{"compound": "monoclinic Ag1 Ba2 O6 Pu1", "space_group": "C2/m", "method": "r²SCAN", "nearest neighbours (Pu–O) [Å]": 2.01, "nearest neighbours (Ag–O) [Å]": 2.37, "nearest neighbours (Ba–O) [Å]": 2.68}
{"compound": "Li16Ta2ON8", "space_group": "R-3", "method": "r²SCAN", "electron mass (in the ab plane) [m_e]": 0.79, "electron mass (along c) [m_e]": 0.97}
{"compound": "orthorhombic Ag1 Te1 Tl1", "space_group": "Cmcm", "method": "r²SCAN", "formation energy [eV/atom]": -0.25, "observed": "Ag1 Te1 Tl1 (Pnma): formation enthalpy -0.217 eV/atom (298 K, EMF)"}
{"compound": "tetragonal Ag1 In3", "space_group": "P4/mmm", "method": "r²SCAN", "unscreened plasma energy of free electrons [eV]": 8.65, "least unscreened plasma energy over polarisations [eV]": 7.23, "lowest plasmon [eV]": 10.61, "plasmonic quality −ε1/ε2 at 633 nm": 2.2, "sunlight absorbed by an opaque piece [%]": 12, "daylight through a 10 nm film [%]": 15}
{"compound": "BaAl2Si2O8", "space_group": "P21/c", "system": "electrons", "method": "HSE06 + SOC", "Seebeck coefficient at 900 K (doping 1e+18 per cm³) [μV/K]": -540, "Seebeck coefficient at 900 K (doping 1e+19 per cm³) [μV/K]": -343, "Seebeck coefficient at 900 K (doping 1e+20 per cm³) [μV/K]": -161}
{"compound": "cubic Ag1 Mg1 Pt1 Zr1", "space_group": "F-43m", "method": "r²SCAN", "permittivity at 633 nm (ε1)": -1.2, "permittivity at 633 nm (ε2)": 15}
{"compound": "monoclinic As2 Bi1 Lu6 P3", "space_group": "C2/m", "method": "PET-OMat-S (machine-learned potential)", "volume [Å³/atom]": 23.3}
{"compound": "monoclinic N1 Ta1 V2", "space_group": "C2/m", "method": "PET-OMat-S (machine-learned potential)", "formation energy [eV/atom]": -0.76}
{"compound": "Ba3SrNi4O8", "space_group": "Imm2", "system": "-0.5% uniaxial strain along [001]", "method": "r²SCAN", "longest distance from O to its first shell of neighbours [Å]": 1.888, "mean transverse strain [%]": 0.163}
{"compound": "monoclinic F2 O4 Pb2 S1", "space_group": "C2/c", "system": "oxygen-on-fluorine antisite defect (O_{F})", "method": "r2SCAN with HSE06 band edges", "transition level above valence band (0/-1) [eV]": 0.96, "transition level below conduction band (0/-1) [eV]": 4.10}
{"compound": "olivine-type NaLuGeO4", "system": "gap: HSE06, wavelength: 589, thickness: 500", "method": "r²SCAN", "calculated Kane energy of the transition across the least direct gap [eV]": 0.00}
{"compound": "B2 YRh", "method": "PET-OMat-S (machine-learned potential)", "bulk modulus [GPa]": 107}
{"compound": "D022 TaGa3", "system": "electrons in the conduction band", "method": "r2SCAN + SOC", "remark": "The undoped crystal's own electrons and holes change the coefficient by 10 μV/K or more up to 10²¹ per cm³ at 300 K, up to 10²¹ at 600 K and up to 10²¹ at 900 K, and the second set's often at heavier doping and lower temperature too. Those values hang on the overlap, and on giving electrons and holes the same relaxation time. HSE06 gives these bands no gap", "Seebeck coefficient at 600 K (doping 1e+18 per cm³) [μV/K]": -24, "Seebeck coefficient at 600 K (doping 1e+19 per cm³) [μV/K]": -25, "Seebeck coefficient at 600 K (doping 1e+20 per cm³) [μV/K]": -28, "Seebeck coefficient at 600 K (doping 1e+21 per cm³) [μV/K]": -49}
{"compound": "monoclinic Ag1 Cu1 Te3 Zr1", "space_group": "C2/m", "method": "r2SCAN+rVV10", "elastic constant (C11) [GPa]": 94.2, "elastic constant (C12) [GPa]": 26.8, "elastic constant (C13) [GPa]": 25.9, "elastic constant (C22) [GPa]": 83.2, "elastic constant (C23) [GPa]": 26.3, "elastic constant (C33) [GPa]": 63.0}
{"compound": "tetragonal Au2 Cr1 Pd5", "space_group": "I4/mmm", "method": "r²SCAN", "interband ε2 (3 eV)": 12, "interband ε2 (5 eV)": 6.1}
{"compound": "rhombohedral Li3 Sc1 Se3", "space_group": "R-3", "method": "HSE", "calculated band gap [eV]": 2.86}
{"compound": "C6H4BrHgNO2", "space_group": "C2/c", "method": "r2SCAN+rVV10", "quadrupole coupling size (Br) [MHz]": 202, "highest NQR line (Br) [MHz]": 108}
{"compound": "monoclinic ordered Hg0.5Cd0.5GeO3", "space_group": "C2/c", "method": "r²SCAN", "energy above hull [meV/atom]": 1, "cohesive energy [eV/atom]": 4.08, "density [g/cm³]": 6.66, "formation energy with spin-orbit coupling [eV/atom]": -1.446}
{"compound": "rhombohedral O3 Pb1 Zr1", "space_group": "R-3c", "method": "MACE-MPA-0 (machine-learned potential)", "volume [Å³/atom]": 14.6, "observed": "O3 Pb1 Zr1 (Pbam): volume 14.27 Å³/atom (100 K, diffraction)"}
{"compound": "tetragonal Al1 Mg1 Rh4 Zn2", "space_group": "P4/mmm", "method": "r²SCAN", "remark": "metallic, and in good metals electrons carry most of the heat", "bulk over shear modulus": 1.99, "longitudinal sound speed [km/s]": 5.75, "transverse sound speed [km/s]": 3.15, "mean sound speed [km/s]": 3.51, "Debye temperature [K]": 438, "minimum lattice thermal conductivity [W/(m K)]": 1.2}
{"compound": "tetragonal Al11 Zr5", "space_group": "P4mm", "method": "r²SCAN", "shear modulus [GPa]": 83.3, "Young's modulus [GPa]": 199, "Poisson ratio": 0.19, "density [g/cm³]": 4.41, "hydrostatic bulk modulus [GPa]": 109, "universal anisotropy index": 0.06}
{"compound": "rhombohedral Bi1 C1 Ti2", "space_group": "R-3m", "method": "r²SCAN", "width of hyperbolic range [eV]": 0.00, "mean interband ε2 from 800 to 2500 nm": 33}
{"compound": "orthorhombic Cr1 Mn1 Zn1", "space_group": "Imm2", "method": "r²SCAN", "site moments (Cr) [μB]": -3.23, "site moments (Mn) [μB]": 3.70}
{"compound": "orthorhombic Ga2 Ni1 Sc1", "space_group": "Cmcm", "method": "r²SCAN", "compliances at 0 K (S11) [1/TPa]": 7.08, "compliances at 0 K (S22) [1/TPa]": 5.91, "compliances at 0 K (S33) [1/TPa]": 8.60, "compliances at 0 K (S12) [1/TPa]": -0.99, "compliances at 0 K (S13) [1/TPa]": -3.92, "compliances at 0 K (S23) [1/TPa]": -1.57}